Reported measurements

When Ni3TeO6 (R3, optical transmittance) is measured, the band gap is 2.6 eV.